cubic CsK2P (#225) by PET-MAD-S 1.6+D3(BJ) (machine-learned potential) (remark: without LO-TO splitting) -> highest zone-center phonon 138 cm⁻¹
tetragonal LaCo2B2 (#139), +3% strain applied along the [001] axis by GGA-PBEsol (remark: without LO-TO splitting) -> highest zone-center phonon 612 cm⁻¹
ScAg2Ga (Fm-3m) by DFT-LDA (remark: without LO-TO splitting) -> highest zone-center phonon 226 cm⁻¹
hcp Cd (P63/mmc), +4.5% shear strain between [0001] and [11-20] by GGA-PBEsol (remark: without LO-TO splitting) -> highest zone-center phonon 105 cm⁻¹
orthorhombic KSCN (#31) by r²SCAN (remark: without LO-TO splitting) -> highest zone-center phonon 2087 cm⁻¹
rhombohedral KLuS2 (#166) by PET-OMAD-S (machine-learned potential) (remark: without LO-TO splitting) -> highest zone-center phonon 245 cm⁻¹; vs experiment: highest zone-centre phonon 287 cm⁻¹ (single crystal, 300 K, Raman)
CaO by DFT-LDA (remark: without LO-TO splitting) -> highest zone-center phonon 291 cm⁻¹; vs experiment: highest zone-centre phonon 295 cm⁻¹ (infrared dielectric response)
tetragonal KCuTe (#129) by r2SCAN+D3(BJ) (remark: without LO-TO splitting) -> highest zone-center phonon 155 cm⁻¹